Calculated properties

In3AsSe3 in Cm, (511) surface | r²SCAN+rVV10 | surface energy 0.59 J/m²
fluorite-type NiSi2 | r²SCAN+rVV10 | work of adhesion to Al(111) by r2SCAN+rVV10 1.94 J/m² | energy of the interface with Al(111) by r2SCAN+rVV10 0.51 J/m² | wetting ratio with Al(111) by r2SCAN+rVV10 0.89
Hf2PtAl3 in P6_3/mmc, #194 | r2SCAN meta-GGA | net moment 0.00 μB per atom
BaNiIrZn in R3m, #160 | r2SCAN meta-GGA | mean Bader basin volume (Ba) 28.3 Å³ | mean Bader basin volume (Ni) 15.8 Å³ | mean Bader basin volume (Ir) 27.6 Å³ | mean Bader basin volume (Zn) 15.6 Å³
NbNi8 in I4/mmm, #139 | r²SCAN with spin–orbit coupling | spin magnetisation 0.30 T
Cs5Am2S4AtCl8 in Immm, #71 | r²SCAN+rVV10 | mean Bader basin volume (Cs) 38.1 Å³ | mean Bader basin volume (Am) 18.2 Å³ | mean Bader basin volume (S) 28.3 Å³ | mean Bader basin volume (At) 64.9 Å³ | mean Bader basin volume (Cl) 33.4 Å³
glassy Hf0.61Ta0.17Zr0.17Pb0.05O2.035 | r²SCAN+rVV10 (remark: a learned potential made the glass) | harmonic heat capacity (100 K) 0.124 J/(g K) | harmonic heat capacity (150 K) 0.183 J/(g K) | harmonic heat capacity (200 K) 0.229 J/(g K) | harmonic heat capacity (250 K) 0.264 J/(g K) | harmonic heat capacity (300 K) 0.289 J/(g K) | harmonic heat capacity (400 K) 0.322 J/(g K)
K2La4Cu4S9 in C2/m, #12 | HSE06 hybrid DFT | calculated band gap 1.81 eV
K2Li14Zr3O14 in Immm, #71 | r2SCAN meta-GGA | volume 10.7 Å³ per atom [measured: volume 10.60 Å³/atom (diffraction)]
MnN in P-1 | r2SCAN meta-GGA | Curie Weiss temperature -1160 K
CaPtP in Pmc2_1, #26 | r2SCAN meta-GGA | density 7.47 g/cm³
BaPd2S4 in P2_1/m, #11, point defect N_S, at (0.03, 0.25, 0.79) on a 2e lattice site | r²SCAN with HSE06 band edges | unpaired electrons (charge +1) 0.00 | unpaired electrons (charge 0) 1 | unpaired electrons (charge -1) 0.00
V3O7 in Pmm2, #25 | r²SCAN+U+rVV10 | density 3.70 g/cm³ | states at Fermi level 0.06 per eV per atom [measured: V3O7 (C2/c): density 3.58 g/cm³]
Y2(CO3)3 in I2_13, #199, point defect Y_i | HSE06 hybrid DFT (remark: further charges may be stable) | transition level above valence band (+3/+1) 4.50 eV | transition level below conduction band (+3/+1) 3.23 eV | transition level above valence band (+1/-1) 5.75 eV | transition level below conduction band (+1/-1) 1.98 eV | transition level above valence band (-1/-3) 6.70 eV | transition level below conduction band (-1/-3) 1.03 eV
K3AcNp2S6 in C2/m, #12 | r²SCAN+rVV10 | hole mass (along a) 1.2 m_e | hole mass (along b) 1.3 m_e | hole mass (normal to the ab plane) 13 m_e
Ba4Pt2Au in I-42d | r2SCAN meta-GGA | daylight through a 10 nm film 65 % | width of hyperbolic range 0.00 eV | mean interband ε2 from 800 to 2500 nm 25
Y5Al4 in C2/m, #12 | r2SCAN meta-GGA | states at the Fermi level 0.51 per eV per atom
Mo15S19 in P63/m | HSE06 hybrid DFT | sizes of the largest moments within atomic spheres (Mo) 0.16 μB
KBiP4O12 in P2_1, #4 | r2SCAN meta-GGA | electron density of states mass 5.4 m_e | effective density of conduction states at 300 K 3.2e+20 per cm³ | distance to the next conduction band 0.00 eV | hole mass 4.9 m_e | hole density of states mass 5.8 m_e | effective density of valence states at 300 K 3.5e+20 per cm³
Ti4RhPt3 in Pm, #6 | r2SCAN meta-GGA | resistivity times mean free path along worst axis 19.6 ×10⁻¹⁶ Ω m²
Cs2PtF5 in P4/mmm | r2SCAN meta-GGA | energy of formation -2.32 eV per atom
tetragonal KN3, -2% strain applied along the [100] axis | r2SCAN meta-GGA | lowest optical phonon at the zone centre (negative if imaginary) 104.0 cm⁻¹ | mean electronic relative permittivity 2.491 | long-wavelength refractive index (mean over directions) 1.578 [measured: unstrained KN3 (I4/mcm): electronic permittivity 2.3]
Sr2Ag2USe5 in C2/m | HSE06 hybrid DFT | calculated band gap 1.82 eV
ZrZnAl in P6_3/mmc, #194 | r2SCAN meta-GGA | plasma frequency 4.07 eV | rms Fermi velocity 5.74 ×10⁵ m/s | resistivity times mean free path 17.6 ×10⁻¹⁶ Ω m² | lowest plasma frequency 2.87 eV | highest plasma frequency 5.76 eV | resistivity times mean free path along best axis 9.54 ×10⁻¹⁶ Ω m²
InGaS3 in Cmc2_1, #36 | r²SCAN+rVV10 | volume 22.3 Å³ per atom
CuBSeS in Cc, #9, point defect F_S | HSE06 hybrid DFT | transition level above valence band (+1/-1) 1.44 eV | transition level below conduction band (+1/-1) 0.94 eV
In3Al5O12 in Ia-3d, #230 | r2SCAN meta-GGA | nearest neighbours (Al–O) 1.76 Å | nearest neighbours (In–O) 2.26 Å
Sr3SiO in Pnma, #62, point defect P_O, 12.5% P substitution | OFR2 | calculated widest gap near the Fermi level 0.622 eV | calculated gap between filled and empty levels 0.000 eV [measured: Sr3SiO (Pnma): optical gap 0.84 eV (from a Tauc plot for a direct gap, at room temperature, by diffuse reflectance, on a pressed powder)]
LaNiZn2Ga in Imm2 | r2SCAN meta-GGA | elastic constant (C44) 42.9 GPa | elastic constant (C55) 36.5 GPa | elastic constant (C66) 1.8 GPa
CrPd3 in I4/mmm, #139 | r2SCAN meta-GGA | resistivity times mean free path along worst axis 12.1 ×10⁻¹⁶ Ω m²
tetragonal InGaP2(100) [zincblende (110)] on top of rock-salt MgO(100) | r²SCAN+rVV10 with HSE06 band edges | valence offset (film less substrate) 1.96 eV | conduction offset (film less substrate) -2.95 eV
Ba2OSe in Pmn2_1, #31 | r²SCAN+rVV10 | hole mass (along a) 0.39 m_e | hole mass (along b) 2.8 m_e | hole mass (along c) 8.3 m_e